Simulation summary

- Al1 Cd1 N1 O1 in Pmc2₁, no. 26, on the lattice of ZnAlNO: r2SCAN meta-GGA conduction-band effective mass 0.28 m_e
- rutile stannic oxide, substitutional Sb on the Sn site complexed with a missing Sn atom (Sb_Sn–V_Sn): PBE0 (remark: the host may rearrange around Sb_Sn–v_Sn(0); Sb_Sn–v_Sn can rearrange into a lower defect) (2-/0) defect level above the top of the valence band 2.33 eV
- Ag2Ga2Te3S in C2, (11-1) surface, ending in AgTe over Ga and, on the other side, ending in Ag over Te: r2SCAN+rVV10 mean surface excess energy per unit area 0.42 J/m², average of the principal surface stresses (mean of both faces, tension positive) 0.6 N/m
- Ag3 F8 Fe1 in P1, no. 1, (010) facet, terminated by F over F and Fe, from the bulk band edges: HSE06 hybrid DFT CBM depth below vacuum 7.0 eV
- Ir1 Ni1 Te6 in R-3, no. 148: r2SCAN meta-GGA free-carrier plasma frequency 3.71 eV, rms electron group velocity at EF 4.78 ×10⁵ m/s, ρλ 18.8 ×10⁻¹⁶ Ω m², min. plasma freq. 3.29 eV, ħω_p (max) 4.43 eV, ρλ product along the best axis 14.0 ×10⁻¹⁶ Ω m²
- wurtzite aluminum nitride in P6₃mc, no. 186, -2.25% biaxial strain in the (11-20) plane: r2SCAN meta-GGA cell volume per atom 10 A^3/atom; vs measured: unstrained AlN (P63mc): volume 10.43 Å³/atom (diffraction)
- La1 O6 Sr2 W1 in C2/m, no. 12, -1% biaxial strain in the (001) plane: AM05 near-Fermi-level density of states (DOS, window half-width ≈ 0.2 eV) 0.408 states/eV per atom
- L12 LuPt₃: DFT (PBE) a 4.087 Å; vs measured: a = 4.027 Å (X-ray powder diffraction)
- HfRuTe in F-43m: r2SCAN meta-GGA mean onsite force constant of the hafnium atoms 197 N/m, mean onsite force constant of the ruthenium atoms 210 N/m, mean onsite force constant of the tellurium atoms 188 N/m
- F5 O2 V3 in Immm, no. 71, at 300 K: r2SCAN+U median group velocity of heat-carrying phonons along the direction of lowest thermal conductivity 2.2 km/s, median phonon lifetime (heat-carrying modes, minimum-κ direction) 38 ps
- As2 Ba3 O16 P4 in C2/c, no. 15, missing O atom (V_O), site 8f at 0.18 0.16 0.46, in the growth that favours it most: r2SCAN with HSE06 band edges (remark: further charges may be stable) defect formation energy of the +2 charge state for EF at the valence band edge -3.14 eV, defect formation energy of the +1 charge state for EF at the valence band edge -0.39 eV, defect formation energy of the 0 charge state for EF at the valence band edge 2.35 eV
- F6 N1 O2 Pt1 in Cmmm, no. 65: r2SCAN+D3(BJ) a 6.538 Å, unit-cell edge length b 6.877 Å, lattice parameter c 5.538 Å, ρ 4.736 g/cm^3, mean nearest-neighbor separation 1.672 Å, minimum first-shell coordination distance d_min of O 1.131 Å
- Ga2 Mg1 Te4 in I-4, no. 82, CB electrons: r2SCAN with spin–orbit coupling thermoelectric power (TEP) at 900 K with doping of 1e+18 per cubic centimetre -656 uV/K, thermoelectric power (TEP) at 900 K with doping of 1e+19 per cubic centimetre -459 uV/K, thermoelectric power (TEP) at 900 K with doping of 1e+20 per cubic centimetre -272 uV/K, thermoelectric power (TEP) at 900 K with doping of 1e+21 per cubic centimetre -128 uV/K
- Ca1 Cu1 O2 in P2₁/m, no. 11: r2SCAN meta-GGA energy above the convex hull 99 meV per atom, cohesive energy 4.83 eV per atom, ρ 4.54 g/cm^3
- CsLiNbCl6 in P-31c: r2SCAN+rVV10 conduction-band effective mass 12.00 m_e
- Ag2 F5 in P-1, no. 2: r2SCAN meta-GGA hole mass along an axis tilted 17° from [111] 1.4 m_e, hole mass along an axis tilted 9° from [1−10] 4.9 m_e, hole mass along an axis tilted 23° from [11−1] 6.7 m_e
- B2 TiRu: DFT (PBE) heat of formation -0.8 eV per atom; vs measured: formation enthalpy -154 kJ/mol, or -0.798 eV per atom (by calorimetry)
- InAs0.875Sb0.125/Al0.4375Ga0.5625Sb on GaAs0.3125Sb0.6875(001): HSE06 with spin–orbit coupling conduction band offset Ec(second layer) − Ec(first layer) 1.180 eV, valence band offset Ev(first layer) − Ev(second layer) -0.308 eV, computed band gap Eg of the first layer 0.141 eV, computed band gap Eg of the second layer 1.012 eV
- C5 Si2 Ti1 W2 in R3m, no. 160, substitutional N on the C site (N_C) (site 3 of 5), 1 in 20: r2SCAN+D3(BJ)-ATM+SOC near-Fermi-level density of states (DOS, window half-width ≈ 0.4 eV) 0.383 states/eV per atom
- MgZn3O4 in Pmmm, on the lattice of MgCd3O4: DFT (PBEsol) computed band-gap energy 0.3 eV; vs measured: Mg0.25Zn0.75O (alloy, wurtzite, P63mc): band gap 3.8 eV (film, 300 K, optical absorption)
- BiSb3GeTe7 in P-3m1, random alloy: HSE06 hybrid DFT L-point conduction-band edge relative to the valence-band top 0.80 eV, energy gap Eg from the VBM to the CB valley at k ≈ (0.34, 0, 0.32) 0.87 eV, energy gap Eg from the VBM to the CB valley at k ≈ (0, 0.15, 0.13) 1.02 eV
- Co1 F6 Rb2 in Fm-3m, no. 225, -3.6% uniaxial strain along [001], other dimensions held: HSE06 hybrid DFT highest spin magnetic moment among all atomic sites 1.004 Bohr magnetons
- Au1 Hf1 Pd4 in F-43m, no. 216: HSE06 hybrid DFT lowest ω_opt(Γ) (< 0 if imaginary) -49.41 cm⁻¹
- Ag2 Cl6 Pu1 in P2₁/c, no. 14: r2SCAN+rVV10 on-site magnetic moment m_Ag -0.03 Bohr magnetons, on-site magnetic moment m_Pu 3.96 Bohr magnetons
- Pt2 Ta1 in Immm, no. 71, at 12 GPa: HSE06 hybrid DFT near-Fermi-level density of states (DOS, window half-width ≈ 0.2 eV) 0.391 states/eV per atom, average Fermi velocity 7.914 10⁵ m/s
- Cr1 F6 Pb1 in R-3, no. 148: SevenNet-0 (machine-learned potential) (remark: doubtful: it relaxed to a cell whose proportions differ from the given one's by over 8%) lowest ω_opt(Γ) (< 0 if imaginary) 62.84 cm⁻¹
- Cu3 Mn1 Ti8 in P4/mmm, no. 123: r2SCAN meta-GGA maximum ρλ over the transport axes 43.2 ×10⁻¹⁶ Ω m², transport spin polarization 4 %
- Co3 Fe1 Ge1 in Cmcm, no. 63: r2SCAN meta-GGA net magnetization 1.5 Bohr magnetons per atom
- Ag1 Li1 Mg1 Si1 in F-43m, no. 216: r2SCAN+rVV10, with independent particles k_film(365 nm) 4.05, 365 nm refractive index (RI) of the film 2.92
- Ag5 Ba2 Y2 Zn3 in P1, no. 1: HSE06 hybrid DFT heat of formation -0.2 eV per atom
- Fe1 Gd1 O6 Te1 in P-31c, no. 163: r2SCAN+U in-plane (ab) electron effective mass 11 m_e
- Pt3Ba on amorphous Al2O3: r2SCAN with HSE06 band edges (remark: a learned potential made the glass; doubtful) ΦBp 4.69 eV